Calculated properties

Tl$_{2}$TbDySe$_{4}$ [P2/m] was studied in r²SCAN+rVV10, where its volume equals 28.5 A^3/atom.

Ba$_{3}$Hf$_{2}$MoO$_{9}$ [C2/m] was studied in r²SCAN+U, where its volume equals 14.3 A^3/atom.

Within PET-MAD-S 1.6 (machine-learned potential), Cd$_{3}$Sn$_{2}$SeTe$_{4}$ [Imm2] is found to have a volume of 28.7 A^3/atom.

Within MACE-MPA-0 (machine-learned potential), Pd$_{10}$ZnHg [C2/m] is found to have a volume of 15.8 A^3/atom.

Within r²SCAN+rVV10, tI32-BaGe$_{3}$ is found to have a volume of 24.2 A^3/atom.

Within r²SCAN, Ni$_{6}$SiGe [Fm-3m] (m/n superlattice, m = 1, n = 1) is found to have a volume of 10.7 A^3/atom.

Within r²SCAN+rVV10, Ba$_{8}$GeN$_{2}$ [C2/m] is found to have a volume of 52.5 A^3/atom.

Within r²SCAN+rVV10, C$_{11}$H$_{10}$O$_{3}$N$_{2}$S [Cm] is found to have a volume of 9.5 A^3/atom. Experiment gives it a volume of 10.10 Å³/atom (293 K, diffraction).

Within r²SCAN, CaMg$_{2}$Au$_{4}$ [I4/mmm] is found to have a volume of 19.6 A^3/atom.

Within r²SCAN+D4, KNa$_{2}$CdH$_{5}$ [Immm] is found to have a volume of 14.5 A^3/atom.

Within r²SCAN+rVV10, MnRhSe$_{4}$ [P2/m] is found to have a volume of 19.9 A^3/atom.

Ta$_{3}$Tc [P4/nmm] was studied in r²SCAN, where its volume equals 16.9 A^3/atom.